Computed values

- L10 AuFe: r2SCAN + spin-orbit coupling spin magnetisation 1.21 T
- Mn4As3P in Pmm2: r2SCAN + spin-orbit coupling spin magnetisation 1.25 T
- L10 GaFeNi2: r2SCAN + spin-orbit coupling spin magnetisation 1.05 T [experiment: GaFeNi2 (orthorhombic martensite): saturation moment per atom = 0.792 μB (5 K)]
- Fe3Y in R-3m: r2SCAN + spin-orbit coupling spin magnetisation 1.21 T [experiment: net moment = 1.22 μB/atom (at a low temperature)]
- Ni5Hf in Cmmm: r2SCAN + spin-orbit coupling spin magnetisation 0.19 T
- GaMnNi2 in Fm-3m: r2SCAN + spin-orbit coupling spin magnetisation 1.16 T [experiment: saturation magnetisation = 0.603 T (Heusler, 290 K)]
- VMgRbCl6 in C2: r2SCAN + spin-orbit coupling spin magnetisation 0.09 T
- AuPd2Fe2 in C2/m: r2SCAN + spin-orbit coupling spin magnetisation 1.12 T
- LaCr2Al20 in Fd-3m: r2SCAN + spin-orbit coupling spin magnetisation 0.09 T
- Ga2EuAs2O7 in R32: r2SCAN + spin-orbit coupling spin magnetisation 0.42 T
- Co5Ti in Cmmm: r2SCAN + spin-orbit coupling spin magnetisation 1.17 T
- CuRb2Cl4 in Cmce: r2SCAN + spin-orbit coupling spin magnetisation 0.06 T
- Gd2(C3H2O6)3·6H2O in R32: r2SCAN + spin-orbit coupling spin magnetisation 0.30 T
- CrNiBaS3 in Cmcm: r2SCAN + spin-orbit coupling spin magnetisation 0.19 T
- BaSn2VF8 in P-1: r2SCAN + spin-orbit coupling spin magnetisation 0.18 T
- ZnCuBa2O2Se2 in P3m1: r2SCAN + spin-orbit coupling spin magnetisation 0.05 T
- InNb2Ti4 in C2/m: r2SCAN + spin-orbit coupling spin magnetisation 0.43 T
- Ni5Ge in Cmmm: r2SCAN + spin-orbit coupling spin magnetisation 0.38 T
- V3CrFe2 in P4/mmm: r2SCAN + spin-orbit coupling spin magnetisation 0.22 T
- C30H24MnN4O8 in P-1: r2SCAN + spin-orbit coupling spin magnetisation 0.09 T
- V6SnGe in Pm-3: r2SCAN + spin-orbit coupling spin magnetisation 0.09 T
- Na3GdC3O9 in Ama2: r2SCAN + spin-orbit coupling spin magnetisation 0.42 T
- AgPd4Ni in P4/mmm: r2SCAN + spin-orbit coupling spin magnetisation 0.25 T
- MgNi4Cu in F-43m: r2SCAN + spin-orbit coupling spin magnetisation 0.24 T